Simulation summary

Calculations on triclinic Cr1 O8 P2 Ti1 in P1 with r2SCAN+U yield a volume of 12 Å3/atom. Calculations on monoclinic Hf1 K1 O3(110) surface in C2/c (7.7 Å film) with PBEsol yield a surface energy σ of 0.3 J/m2. Calculations on orthorhombic Al5 Ni3 Ru2 in Cmmm with MACE-MPA-0 (machine-learned potential) yield a volume of 13 Å3/atom. With vdW-DF-cx, we obtain for monoclinic indium tantalate(001) surface in C2/m (6.6 Å film) a theoretical smallest direct gap of 2.458 eV. With r2SCAN, we obtain for tetragonal Ba1 Ge1 Mg2 Si1 in I4mm an unscreened plasma frequency of 1.90 eV, a Fermi velocity vF (rms) of 4.62 ×10⁵ m/s, an electrical resistivity times electron MFP of 65.3 ×10⁻¹⁶ Ω m², a lowest plasma frequency ωp of 1.77 eV, a plasma frequency along the direction where it is highest of 1.97 eV and an electrical resistivity times electron mean free path (ρ·λ) for transport along the best axis of 63.3 ×10⁻¹⁶ Ω m². With r2SCAN+rVV10, we obtain for monoclinic Nb1 Ni2 Se3 in P2_1/m a density of electronic states at εF of 0.59 per eV per atom. With r2SCAN, we obtain for orthorhombic La3 Pd2 Sn7 in Cmmm an unscreened Drude plasma frequency ħω_p of 3.38 eV, a minimum unscreened plasma energy over polarizations of 2.28 eV, a lowest plasmon frequency of 12.63 eV, a plasmonic quality factor −ε1/ε2 at 633 nm of 0.13, a solar absorptivity of the opaque material of 39 % and a T_lum (film thickness 10 nm) of 23 %. With r2SCAN, we obtain for La3Au2Sn4 in C2/m an unscreened plasma frequency of 2.51 eV, a Fermi velocity vF (rms) of 3.51 ×10⁵ m/s, an electrical resistivity times electron MFP of 30.2 ×10⁻¹⁶ Ω m², a lowest plasma frequency ωp of 1.98 eV, a plasma frequency along the direction where it is highest of 3.09 eV and an electrical resistivity times electron mean free path (ρ·λ) for transport along the best axis of 22.2 ×10⁻¹⁶ Ω m². Calculations on orthorhombic scandium disilicide in Cmcm with r2SCAN yield a volume of 17 Å3/atom. When ScSi2 (P6/mmm) is measured, the volume is 14.97 Å³/atom (diffraction). Calculations on N on Si's site in NaSi in C2/c (site 8f at 0.06 0.2 0.69, in the growth that favours it most) with r2SCAN with HSE06 band edges yield a formation energy (charge +1, Fermi level at VBM) of 1.75 eV, a formation energy (charge 0, Fermi level at VBM) of 3.11 eV and a formation energy (charge -1, Fermi level at VBM) of 4.16 eV. Calculations on orthorhombic Co5 Cu1 Pt2 in Cmmm with PBEsol yield a density of states within about 0.2 eV of the Fermi energy of 1.179 states/eV per atom, a spin polarization P close to the Fermi level of -70.51 %, a largest local magnetic moment (spin contribution) of 1.680 μ_B, a magnetocrystalline anisotropy per atom (positive favours an easy axis over an easy plane) of 0.598 meV/atom, a MAE density (easy axis if positive) of 8.113 MJ/m³ and a mL (most magnetic element) of 0.073 μ_B. Calculations on orthorhombic Al8 Mo1 Rh2 in Immm with r2SCAN yield a Mo 4d orbital occupancy per atom of 5.8, a mean energy of the filled molybdenum 4d states measured from the Fermi level of -2.63 eV, a Rh 4d orbital occupancy per atom of 8.5, a mean energy of the filled rhodium 4d states measured from the Fermi level of -3.62 eV, an Al 3p orbital occupancy per atom of 2.1 and a mean energy of the filled aluminum 3p states measured from the Fermi level of -4.40 eV. Calculations on ZrNbV4 in F-43m with r2SCAN yield a density of states within about 0.2 eV of the Fermi energy of 1.789 states/eV per atom, an isotropically averaged Drude plasma energy of 3.676 eV and a (ρλ)_avg over directions of 8.160 10⁻¹⁶ Ω m². With r2SCAN+U, we obtain for Tb2Co(SO4)2(TeO3)2 in P-1 (at 300 K) a κ-weighted median phonon speed of 2.2 km/s. Calculations on tetragonal Ca1 In1 Mg1 in P4/nmm with PET-OMAD-S (machine-learned potential) yield a frequency of the lowest Γ-point optical mode (negative values denote imaginary frequencies) of 71.86 cm⁻¹. Calculations on trigonal C1 Ga1 Hf1 Ta1 in P-3m1 (-0.5% biaxial strain in the (11-20) plane) with r2SCAN (remark: without LO-TO splitting) yield a highest-frequency Γ mode without LO–TO splitting of 649 cm⁻¹. Calculations on orthorhombic scandium(III) sulfide in Fddd with PBEsol yield a theoretical electronic band gap of 0.8 eV. As measured, it has a band gap of 2.8 eV. Calculations on monoclinic I4 In1 Li2 Tl1 in P2/m with r2SCAN50 yield a theoretical smallest direct gap of 5.253 eV. With r2SCAN+rVV10 with HSE06 band edges, we obtain for a substitutional I atom (ITe) in tellurium-I (in the growth that favours it most) (remark: further charges may be stable) a formation energy (charge +1, Fermi level at VBM) of 1.11 eV, a formation energy (charge 0, Fermi level at VBM) of 1.72 eV and a formation energy (charge -1, Fermi level at VBM) of 2.61 eV. With DSH, we obtain for a substitutional Ga impurity at the B site (GaB) in h-boron nitride (5.56% Ga) a theoretical widest gap in the density of states around EF of 6.032 eV and a theoretical HOMO-LUMO energy gap ΔEHL of 6.032 eV. Experiment gives undoped BN (hexagonal, P63/mmc) a band gap of 6.0 eV. Calculations on orthorhombic Rh1 Sb1 Sr1 in Pnma with r2SCAN yield a Rh 4d orbital occupancy per atom of 8.7, a mean energy of the filled rhodium 4d states measured from the Fermi level of -2.00 eV, a Sb 5s orbital occupancy per atom of 1.6, a mean energy of the filled antimony 5s states measured from the Fermi level of -9.70 eV, a Sb 5p orbital occupancy per atom of 3.9 and a mean energy of the filled antimony 5p states measured from the Fermi level of -3.09 eV. With HSE06, we obtain for monoclinic Ba2 O11 P2 Se1 Zn2 in P2_1/c a theoretical electronic band gap of 6.3 eV. With r2SCAN shifted to the HSE06 gap, we obtain for orthorhombic silver thiocyanate a n∞ of 1.98, a high-frequency dielectric constant of 3.92, an index of refraction n for 589 nm light of 2.05, a static electronic birefringence of 0.344, a refractive-index anisotropy at 589 nm of 0.380 and a V-number of 20. With r2SCAN+U, we obtain for Rb2CuNiO4 in Fdd2 a volume of 21 Å3/atom.